DFT results

Formula & Space group & System & Method & Remark & Result & experimental value \\
\hline
trigonal ordered Sc$_{0.5}$Ga$_{0.5}$N & P3m1 & - & DFT (PBEsol) & - & atomic volume 12.8 Å3/atom & - \\
TiH3 & Pnnm & - & DFT (r2SCAN) & - & crystallographic density D$_x$ 3.68 g/cc; cohesive energy 3.16 eV per atom; D(E$_F$) 0.345 per eV per atom & - \\
cassiterite (SnO$_2$) & - & +1% uniaxial strain along [001], other dimensions held & rigid-ion Morse (force field) & without LO-TO splitting & highest phonon wavenumber at q = 0 (without LO–TO splitting) 848 1/cm & unstrained SnO2 (rutile, P42/mnm): highest zone-centre phonon 779.2 cm⁻¹ (powder, Raman) \\
cubic Sb & P4$_1$32 & - & DFT (PBE) & - & crystallographic density D$_x$ 6.58 g/cc; energy above the convex hull of competing phases 259 meV/atom; cohesive energy 2.44 eV per atom; D(E$_F$) 0.55 per eV per atom & Sb (R-3m): cohesive energy 264 kJ/mol (0 K); Sb (rhombohedral, R-3m): density 6.7 g/cm³ (293 K) \\